PBEsol+DMFT at 600 K run on rhombohedral Li3Mo3O8 (space group R3m), double counting: following, kelvin: 600 finished: magnetic-ion PDOS normalized to the total DOS at the poorer DMFT gap edge (0 when the gap is absent or determined by a wide band) = 0.0 %
r2SCAN run on orthorhombic Bi2O2(TeO3) (space group Aem2) finished: formation energy = -1.3 eV atom⁻¹
LDA run on C, 2D sheet, two layers, parallel, C over a hollow finished: bilayer binding energy = 0.150 J m⁻²
RPBE run on beta-NiH, compare: elements finished: V_RPBE = 6.61 A^3/atom, RPBE enthalpy of formation ΔH_f at 0 K = 0.047 eV atom⁻¹; vs expt.: formation enthalpy = -4.4 kJ/mol
r2SCAN run on monoclinic Ca2ReTcO6 (space group P21/c), transition: Curie finished: magnetic energy difference E_disordered − E_ordered = 142 meV per spin, proportion of spin magnitude preserved under magnetic disorder = 106 %, change in pressure from ordered to disordered local moments = 1.4 GPa
MACE-MPA-0 (machine-learned potential) run on cubic Ni3Si (space group Pm-3m) finished: atomic volume = 11 A^3/atom
HSE06 run on PtS (space group P42/mmc) finished: calculated direct band gap = 1.837 eV; vs expt.: band gap = 0.64 eV (tetragonal, B17, polycrystal, thermal gap, p-type)
r2SCAN+U run on cubic Ba2ScPaO6 (space group Fm-3m), no spin finished: theoretical density = 6.85 g/cm³
r2SCAN run on cubic LiPdCdIn (space group F-43m) finished: net magnetization = 0.0 μB/atom
PBEsol run on rock-salt ScAs, +1% biaxial strain in the (001) plane finished: calculated VBM–CBM gap = 0.0 eV; vs expt.: unstrained ScAs (Fm-3m): band gap = 0 eV (metallic, no gap)
r2SCAN+rVV10 run on hexagonal TlLuF6 (space group P-6) finished: theoretical density = 8.11 g/cm³, E_hull (compound itself excluded from the hull) = 21 meV per atom, E_coh = 4.77 eV atom⁻¹
r2SCAN+D4 run on monoclinic Pt5C2O2Cl10 (space group Cm) finished: formation energy = -0.6 eV atom⁻¹
HSE06 run on cubic Ba2GePoO6 (space group Fm-3m) finished: calculated smallest direct band-gap energy E_g,dir = 3.82 eV, theoretical density = 7.66 g/cm³, E_hull (compound itself excluded from the hull) = 102 meV per atom
r2SCAN+U run on FeReO5 (space group Cmc21) finished: theoretical density = 4.46 g/cm³
r2SCAN run on Li8BaCd (space group R-3m) finished: theoretical density = 2.00 g/cm³, E_hull (compound itself excluded from the hull) = 45 meV per atom, E_coh = 1.60 eV atom⁻¹, N(E_F) = 0.60 per eV per atom
r2SCAN run on orthorhombic CeRuGa2 (space group Cmcm) finished: theoretical density = 8.54 g/cm³, E_coh = 4.65 eV atom⁻¹, N(E_F) = 0.506 per eV per atom